Simulation summary

r2SCAN+rVV10 predicts that the (103) surface of chalcopyrite InGaP2 (I-42d) has a surface energy of 1.10 J/m².
PET-OMat-S (machine-learned potential) predicts that rhombohedral YAuSe₂ (R-3m) has an energy of formation of -1.16 eV per atom.
r2SCAN with HSE06 band edges predicts that a Hᵢ center in orthorhombic Sc₂Se₃ (Fddd) (defect formation energy minimized over growth conditions) has a formation energy with Fermi level in mid gap of 1.42 eV.
r2SCAN+U predicts that the triclinic K₂Ni(H₂P₂O₇)₂·2H₂O (001) surface (P-1) (outermost layer O, subsurface H, O and HO) has an outer atoms move out from slab middle (O) of -0.02 Å.
hybrid DFT (HSE06) predicts that orthorhombic BiCuO₄ (Cmmm) has a lowest optical phonon at the zone centre (negative if imaginary) of -412.3 cm⁻¹.
DFT (r2SCAN) gives YbPtIn4 (Cmcm) an energy of formation of -0.60 eV per atom.
DFT (PBEsol) predicts that antiperovskite Ca₃NBi (Pm-3m) has a lowest optical phonon at the zone centre (negative if imaginary) of 96.95 cm⁻¹, a mean lattice thermal conductivity at 300 K of 4.875 W/(m K) and a mean lattice thermal conductivity at 300 K with a single isotope of each element of 4.934 W/(m K).
hybrid DFT (HSE06) gives orthorhombic AgBi₂SbS₅ (Cmc2₁) a computed band gap of 1.06 eV.
DFT (r2SCAN) gives tetragonal NiAu₄Zn₃ (P4/mmm) an absorption of a small sphere in water (400 to 700 nm) of 20 μm²/μm³ and an absorption of a small sphere in water (700 to 1350 nm) of 2.7 μm²/μm³.
r2SCAN+U gives monoclinic BaZnNiF₇ (P2₁/c) an electrons per atom (filled shells, F 2p) of 5.7 and a band centre from the valence band top (filled shells, F 2p) of -2.68 eV.
DFT (r2SCAN) gives monoclinic TlBa₂ReN₄ (P2₁/m) a mean electron mass of 0.70 electron masses.
DFT (r2SCAN) predicts that hexagonal MgPdAg (P6₃/mmc) has a wavelength (dip in reflectance) of 490 nm and a reflectance (dip in reflectance) of 47 %.
r2SCAN+rVV10 gives the rhombohedral RbTbSe₂ (0001) surface (R-3m) (outermost layer half a plane of Rb, subsurface Se) (remark: The ionisation energy lies outside the usual range, so it may be wrong) an outer atoms move out from slab middle (Rb) of -0.33 Å.
DFT (r2SCAN) gives tetragonal La₂HfRh₄Ge₃ (P-4m2) (under biaxial strain of +2% in the (100) plane) a lattice constant c of 11.08 Å, a density of 9.235 g/cm³, a mean distance to the nearest neighbour of 2.676 Å, a shortest distance from Hf to its first shell of neighbours of 2.620 Å, a longest distance from Hf to its first shell of neighbours of 2.666 Å and a strain normal to the (100) plane of -2.186 %.
r2SCAN+rVV10 gives monoclinic C₇H₁₄AgF₃O₃S₄Si (P2₁) a gap slope with pressure of -46.3 meV/GPa, a computed gap slope with log volume of 0.51 eV, a computed least direct gap slope with log volume of 0.74 eV and a hydrostatic bulk modulus of 10.9 GPa.
DFT (r2SCAN) predicts that RbScCr2O8 (P-3m1) has a mean electron mass of 1.90 electron masses.
DFT (r2SCAN) gives tetragonal Cu₂HgO₄ (I4₁/amd) an isochoric specific heat at 298 K of 0.342 J/(g K).
hybrid DFT (HSE06) predicts that rhombohedral ZnInPS (R3m) has an energy of formation of -0.59 eV per atom.
perturbation theory (r2SCAN) predicts that tetragonal Cd₅OS₄ (I-4m2) has an electronic permittivity, as AMSET was given it of 5.7.
DFT (r2SCAN) gives tetragonal TbPd₂Si₂ (I4/mmm) a plasma frequency of 5.63 eV, a rms Fermi velocity of 7.09 ×10⁵ m/s, a resistivity times mean free path of 11.2 ×10⁻¹⁶ Ω m², a lowest plasma frequency of 4.80 eV, a highest plasma frequency of 7.00 eV and a resistivity times mean free path along best axis of 7.66 ×10⁻¹⁶ Ω m².
DFT (r2SCAN) gives orthorhombic Sr₂Au₉Zn₃ (C222) a mean Bader basin volume (Sr) of 16.7 Å³, a mean Bader basin volume (Au) of 22.0 Å³ and a mean Bader basin volume (Zn) of 13.1 Å³.
DFT (r2SCAN) gives tetragonal Y₂RhPt₃Ga₄ (P-4m2) a bulk modulus of 142 GPa.
PBEsol + spin-orbit coupling predicts that trigonal PdAuBi₂ (P-3m1) has a phonon energy below which half of the resistivity at 77 K lies of 7.1 meV.
MACE-MPA-0 (machine-learned potential) gives tetragonal Rh₅Ni (P4/mmm) (uniaxial [001] strain of +2%) (remark: without LO-TO splitting) a top optical phonon of 213 cm⁻¹.
DFT (r2SCAN) gives orthorhombic La₂RuIrIn₄ (Amm2) a field gradient Vzz (Ru) of 17.0 ×10²¹ V/m², a field gradient's asymmetry (Ru) of 0.23, a quadrupole coupling size (Ru) of 189 MHz and a highest NQR line (Ru) of 56.1 MHz.
DFT (PBEsol) gives Ru5Ir6Co (Immm) a net moment of 0.04 μB per atom.
DFT (r2SCAN) predicts that Sc4SiPTe2 (P2/m) has an elastic constant (C44) of 60.6 GPa, an elastic constant (C55) of 60.3 GPa, an elastic constant (C66) of 52.9 GPa, an elastic constant (C15) of -15.0 GPa, an elastic constant (C25) of 15.1 GPa and an elastic constant (C35) of 0.0 GPa.
PET-OMATPES (a learned potential that was trained on r2SCAN), at its own relaxed structure and not DFT's gives NiAs-type PtSn (P63/mmc) a volume of 20.4 Å³ per atom. Experimentally, PtSn (P63/mmc) has a volume of 19.78 Å³/atom (diffraction).
HSEsol predicts that triclinic BaMg₁₅Cd₈Te₈Se₁₆ (P1) has a net moment of 0.00 μB per atom.
hybrid DFT (HSE06) predicts that monoclinic V₂O₅ (C2/m) has a computed band gap of 3.14 eV. Experiment gives V2O5 (orthorhombic layered (Pmmn)) an optical gap of 2.3 eV (single crystal, 300 K, transmission EELS).
DFT (r2SCAN) predicts that cubic NaCaSb (F-43m) has a shear modulus of 19 GPa and a Young's modulus of 46 GPa.
r2SCAN+rVV10 predicts that Ga2SnCl8 (C2/m) has a volume of 27.6 Å³ per atom.